Simulation summary

| crystal | space group | functional | remark | result | experiment |
|---|---|---|---|---|---|
| Cu2NiWO5 | P-1 | r²SCAN+U | - | crystallographic density Dx 7.21 g/cm^3; energy relative to the most stable decomposition products 59 meV/atom | - |
| YC7 | C2/m | DFT (r2SCAN) | - | crystallographic density Dx 3.49 g/cm^3; energy relative to the most stable decomposition products 57 meV/atom; crystal binding energy relative to isolated atoms 7.28 eV/atom; density of states at the Fermi energy 0.20 per eV per atom | - |
| CrSiO4(TeO3) | R3 | r²SCAN+rVV10 | - | crystallographic density Dx 3.33 g/cm^3; energy relative to the most stable decomposition products 133 meV/atom; crystal binding energy relative to isolated atoms 4.97 eV/atom | - |
| MnCr2O4 | Fd-3m | r²SCAN+U | - | crystallographic density Dx 4.91 g/cm^3; energy relative to the most stable decomposition products -46 meV/atom | density = 4.952 g/cm³ (spinel, X-ray) |
| double perovskite cesium sodium indium chloride | - | DFT (r2SCAN) | - | crystallographic density Dx 3.482 g/cm^3; mean NN distance 2.791 Å; lattice parameter a 10.55 Å; average In-site bond length (6 nearest neighbors) 2.528 Å | a = 10.53 Å (cubic double perovskite, 300 K, powder X-ray diffraction refinement) |
| Mg2TiNbIr2Zn2 | P-4m2 | DFT (r2SCAN) | - | crystallographic density Dx 9.509 g/cm^3; mean NN distance 2.692 Å; lattice parameter a 4.436 Å; cell length c 6.252 Å; average Nb-site bond length (8 nearest neighbors) 2.727 Å | - |
| Hf2V3Co | R-3m | DFT (r2SCAN) | - | crystallographic density Dx 10.20 g/cm^3; mean NN distance 2.673 Å; lattice parameter a 5.095 Å; cell length c 12.36 Å; average Co-site bond length (12 nearest neighbors) 2.758 Å | - |
| Ti4MnRu3 | P4/mmm | DFT (r2SCAN) | - | crystallographic density Dx 7.94 g/cm^3 | - |
| NaZr3Te6 | P-3m1 | r²SCAN+rVV10 | - | crystallographic density Dx 5.96 g/cm^3; energy relative to the most stable decomposition products 2 meV/atom; crystal binding energy relative to isolated atoms 4.50 eV/atom; density of states at the Fermi energy 0.35 per eV per atom | - |
| Mo2ReC3 | P-62m | DFT (r2SCAN) | - | crystallographic density Dx 11.25 g/cm^3; energy relative to the most stable decomposition products 18 meV/atom; crystal binding energy relative to isolated atoms 7.05 eV/atom; density of states at the Fermi energy 0.24 per eV per atom | - |
| amorphous W0.63Mo0.37 alloy | - | DFT (r2SCAN) | a learned potential made the glass | dens. 15.381 g/cm^3; mean coordination number (MCN) 12.887; average bond length d_avg 2.898 Å; ΔEf 0.396 eV/atom | - |
| a-Hf0.94Y0.06O1.97 | - | r²SCAN+rVV10 | a learned potential made the glass | mass density ρm 9.23 g/cm^3 | - |
| AlTi2NbN4 | R3m | DFT (r2SCAN) | - | crystallographic density Dx 5.915 g/cm^3; mean NN distance 2.084 Å; lattice parameter a 2.957 Å; cell length c 30.22 Å; average Al-site bond length (6 nearest neighbors) 2.042 Å | - |
| YCu4In | P63mc | DFT (r2SCAN) | - | crystallographic density Dx 8.20 g/cm^3; energy relative to the most stable decomposition products 21 meV/atom; crystal binding energy relative to isolated atoms 3.97 eV/atom; density of states at the Fermi energy 0.10 per eV per atom | - |
| Ga7Sn3 | C2/m | DFT-PBEsol | - | crystallographic density Dx 6.774 g/cm^3; mean NN distance 2.918 Å; lattice parameter a 16.03 Å; cell length b 4.483 Å; cell length c 6.209 Å; cell angle beta (conventional cell) 112.0 degrees | - |
| scheelite-type scandium vanadate | - | DFT (r2SCAN) | - | crystallographic density Dx 4.25 g/cm^3; energy relative to the most stable decomposition products 24 meV/atom; crystal binding energy relative to isolated atoms 6.44 eV/atom | ScVO4 (I41/amd): density = 3600 kg/m³ |
| Hf2TiRh | P4/mmm | DFT (r2SCAN) | - | crystallographic density Dx 11.55 g/cm^3; mean NN distance 2.843 Å; lattice parameter a 3.252 Å; cell length c 6.900 Å; average Ti-site bond length (14 nearest neighbors) 3.103 Å | - |
| a-La0.56Nb0.44O1.94 | - | r²SCAN+rVV10 | a learned potential made the glass | dens. 5.653 g/cm^3; Young's modulus E 78.933 GPa; mean cation coordination number 6.667; average bond length d_avg 2.306 Å; ΔEf -3.408 eV/atom | - |
| Cu2MgIn2S5 | Cm | r²SCAN+rVV10 | - | crystallographic density Dx 4.23 g/cm^3; energy relative to the most stable decomposition products 29 meV/atom; crystal binding energy relative to isolated atoms 3.88 eV/atom | - |
| PtSnCO6 | P2_1 | r²SCAN+rVV10 | - | crystallographic density Dx 6.52 g/cm^3; energy relative to the most stable decomposition products 53 meV/atom; crystal binding energy relative to isolated atoms 5.10 eV/atom | - |
| Mn5ZnGa4 | P4/mmm | DFT (r2SCAN) | - | crystallographic density Dx 7.26 g/cm^3; energy relative to the most stable decomposition products 11 meV/atom; crystal binding energy relative to isolated atoms 3.09 eV/atom; density of states at the Fermi energy 0.48 per eV per atom | - |
| Ga6AlAs7 | I-4m2 | DFT (r2SCAN) | - | crystallographic density Dx 5.05 g/cm^3; energy relative to the most stable decomposition products 1 meV/atom; crystal binding energy relative to isolated atoms 3.39 eV/atom | - |
| GaAl2Sb3 | I-4m2 | DFT (r2SCAN) | - | crystallographic density Dx 4.62 g/cm^3; energy relative to the most stable decomposition products 3 meV/atom; crystal binding energy relative to isolated atoms 3.20 eV/atom | - |
| Ba2InO3I | P4/nmm | DFT (r2SCAN) | - | crystallographic density Dx 5.96 g/cm^3; energy relative to the most stable decomposition products -1 meV/atom; crystal binding energy relative to isolated atoms 4.70 eV/atom | - |